DFT results

TiSSe (Pnma) was studied in PET-OMAD-S (machine-learned potential), where its lowest optical phonon at the zone centre (negative if imaginary) equals 31.50 cm⁻¹. Ba8HfTi7O24 (I4mm) was studied in HSE06, where its theoretical band gap equals 3.4 eV. Within r2SCAN, RbV2AsO8 (P-3) is found to have a hole mass (in the ab plane) of 8.7 m_e and a hole mass (along c) of 4.3 m_e. Within r2SCAN, SrMgAl4 (P6/mmm) is found to have an interband ε2 (0.5 eV) of 30, an interband ε2 (0.75 eV) of 17, an interband ε2 (1 eV) of 18, an interband ε2 (1.25 eV) of 18, an interband ε2 (1.5 eV) of 23 and an interband ε2 (2 eV) of 24. Ni2Zn2Al (Imma) was studied in r2SCAN, where its interband ε2 (0.5 eV) equals 60, its interband ε2 (0.75 eV) equals 27, its interband ε2 (1 eV) equals 37, its interband ε2 (1.25 eV) equals 24, its interband ε2 (1.5 eV) equals 19 and its interband ε2 (2 eV) equals 11. Within r2SCAN, InNb2S4 (Imm2) is found to have a bulk modulus of 49 GPa. Within HISS, NbV3Mo2Si2 (Pmm2) is found to have a volume of 14 Å³/atom. Within r2SCAN, LaCoRu (Imma) is found to have a magnetisation of 0.42 T and a spin polarisation at Fermi level of -44 %. Pd3Te2 (R32) was studied in PBEsol + spin-orbit coupling, where its highest phonon energy equals 26 meV. BaBe2(BO3)2 (Fddd) was studied in r2SCAN, where its rms displacement at 298 K (Ba, a) equals 0.100 Å, its rms displacement at 298 K (Ba, b) equals 0.094 Å, its rms displacement at 298 K (Ba, c) equals 0.082 Å, its rms displacement at 298 K (Be, a) equals 0.096 Å, its rms displacement at 298 K (Be, b) equals 0.082 Å and its rms displacement at 298 K (Be, c) equals 0.073 Å. Li2CuAsS4 (I-42m) was studied in r2SCAN, where its theoretical smallest direct gap equals 1.327 eV. Within HSE06+D3(BJ), C4H9Cl2F3O3PSeSb (P21/c) (remark: without LO-TO splitting) is found to have a highest zone-center phonon frequency of 3192 cm-1. Within r2SCAN+U, CsSn2VF8 (P-1) is found to have a net magnetic moment of 0.2 μB/atom. Within r2SCAN, CoIr2Al3 (P4/mmm) is found to have a states at the Fermi level of 0.16 per eV per atom. Within r2SCAN + spin-orbit coupling, In3AsSe3 (Pmn21) (remark: The undoped crystal's own electrons and holes change the coefficient by 10 μV/K or more up to 10¹⁸ per cm³ at 600 K and up to 10¹⁹ at 900 K, and the second set's often at heavier doping and lower temperature too. Those values, of which some even have their sign reversed, hang on the gap, and on giving electrons and holes the same relaxation time. r2SCAN usually makes a gap too narrow. HSE06 gives these bands a gap of 1.01 eV) is found to have a undoped Seebeck coefficient (300 K) of -706 μV/K, a undoped Seebeck coefficient (600 K) of -353 μV/K and a undoped Seebeck coefficient (900 K) of -244 μV/K. Within rev-vdW-DF2, Hf2Ta2S5Se3 (P3m1) is found to have a density of states within about 0.4 eV of the Fermi level of 0.353 states/eV per atom. Within r2SCAN, Rb2PuTa2O7 (I4/mmm) is found to have a net magnetic moment of 0.5 μB/atom. Within r2SCAN+rVV10, Sr2ZnSbN (P21/m) is found to have a rms displacement at 298 K (Sb, a) of 0.090 Å, a rms displacement at 298 K (Sb, b) of 0.082 Å, a rms displacement at 298 K (Sb, c) of 0.107 Å, a rms displacement at 298 K (N, a) of 0.088 Å, a rms displacement at 298 K (N, b) of 0.104 Å and a rms displacement at 298 K (N, c) of 0.115 Å. Y6IrSi2 (P-62m) was studied in r2SCAN, where its net magnetic moment equals 0.2 μB/atom. Within r2SCAN, In3Ga2Sn2 (C2/m) is found to have a states at the Fermi level of 0.40 per eV per atom. Sn3O4 (P21/c) was studied in HSE06, where its theoretical band gap equals 2.5 eV. In experiments on Sn3O4 (P21/c), the band gap is 2.61 eV (nanostructure, diffuse reflectance). Within r2SCANh, MgGaAlGeAs4 (I-4) is found to have a theoretical band gap of 1.9 eV. Sn_Al (12-fold site) in IrCuAl2 (Cmme) (1 in 24) was studied in MACE-MPA-0 (machine-learned potential), where its substitution energy equals 1.9 eV. BiCu3S4 (I-42m) was studied in r2SCAN, where its shear modulus equals 19.2 GPa, its Young's modulus equals 53.0 GPa, its Poisson ratio equals 0.38, its density equals 5.42 g/cm³, its hydrostatic bulk modulus equals 74.7 GPa and its universal anisotropy index equals 0.37.